Compound & Symmetry & Case & Method & Result & measured \\
\hline
Ca2MgNSb & #123 & - & DFT (PBEsol) & min. optical phonon freq. at Γ (imag. as negative) 85.04 cm-1; average linear thermal expansion coefficient at 300 K 13.10 ppm/°C; CTE perpendicular to c at 300 K 13.92 ppm/°C; linear expansion coefficient α∥c at 300 K 11.44 ppm/°C; overall Grueneisen parameter (T = 300 K) 1.444; heat capacity at 300 K under constant pressure 113.60 J/(mol K) & - \\
Al2AsSb & R3m & - & DFT (PBEsol) & min. optical phonon freq. at Γ (imag. as negative) 56.45 cm-1; average linear thermal expansion coefficient at 300 K 4.442 ppm/°C; overall Grueneisen parameter (T = 300 K) 0.564; heat capacity at 300 K under constant pressure 90.24 J/(mol K); standard entropy at 298.15 K 121.76 J/(mol K) & - \\
LaAg2Al3 & P6/mmm & - & r2SCAN meta-GGA & min. optical phonon freq. at Γ (imag. as negative) 94.31 cm-1; average linear thermal expansion coefficient at 300 K 14.39 ppm/°C; CTE perpendicular to c at 300 K 15.66 ppm/°C; linear expansion coefficient α∥c at 300 K 11.84 ppm/°C; overall Grueneisen parameter (T = 300 K) 1.986; heat capacity at 300 K under constant pressure 144.84 J/(mol K) & - \\
TiPtSi & #62 & - & r2SCAN meta-GGA & min. optical phonon freq. at Γ (imag. as negative) 75.94 cm-1; average linear thermal expansion coefficient at 300 K 7.830 ppm/°C; overall Grueneisen parameter (T = 300 K) 1.926; heat capacity at 300 K under constant pressure 67.23 J/(mol K); standard entropy at 298.15 K 80.61 J/(mol K) & - \\
anti-NiAs-type niobium mononitride (NbN) & - & - & r2SCAN meta-GGA & min. optical phonon freq. at Γ (imag. as negative) 174.6 cm-1; average linear thermal expansion coefficient at 300 K 4.783 ppm/°C; CTE perpendicular to c at 300 K 5.986 ppm/°C; linear expansion coefficient α∥c at 300 K 2.376 ppm/°C; overall Grueneisen parameter (T = 300 K) 1.658; heat capacity at 300 K under constant pressure 37.38 J/(mol K) & NbN (cubic, Fm-3m): linear thermal expansion coefficient = 10.1 10⁻⁶/K (293 to 1273 K); NbN (phase not stated): linear thermal expansion coefficient = 10.1 10⁻⁶/K (293 to 543 K), heat capacity = 38.99 J/(mol K) (298.15 K) \\
Be2PN3 & #36 & - & PET-OMAD-S (machine-learned potential) & min. optical phonon freq. at Γ (imag. as negative) 299.9 cm-1; average linear thermal expansion coefficient at 300 K 3.832 ppm/°C; overall Grueneisen parameter (T = 300 K) 0.951; heat capacity at 300 K under constant pressure 75.36 J/(mol K); standard entropy at 298.15 K 40.950 J/(mol K) & linear thermal expansion coefficient = 6.57 10⁻⁶/K (323 to 1173 K, high-temperature powder X-ray diffraction) \\
FeAsS & P21/c & at 3 GPa & PET-OMAD-S (machine-learned potential) & min. optical phonon freq. at Γ (imag. as negative) 141.3 cm-1; average linear thermal expansion coefficient at 300 K 7.393 ppm/°C; overall Grueneisen parameter (T = 300 K) 1.393; heat capacity at 300 K under constant pressure 63.90 J/(mol K); standard entropy at 298.15 K 61.56 J/(mol K) & FeAsS (P21/c) at ambient pressure: linear thermal expansion coefficient = 10.3 10⁻⁶/K (300 to 673 K, in situ synchrotron X-ray diffraction), heat capacity = 68.43 J/(mol K) (298.15 K, calorimetry from 5 K to above 600 K); FeAsS (arsenopyrite, P21/c) at ambient pressure: standard entropy = 68.5 J/(mol K) (298 K) \\
Nb3Pd & #223 & - & r2SCAN meta-GGA & min. optical phonon freq. at Γ (imag. as negative) 78.36 cm-1; average linear thermal expansion coefficient at 300 K 6.646 ppm/°C; overall Grueneisen parameter (T = 300 K) 1.665; heat capacity at 300 K under constant pressure 99.28 J/(mol K); standard entropy at 298.15 K 143.40 J/(mol K) & - \\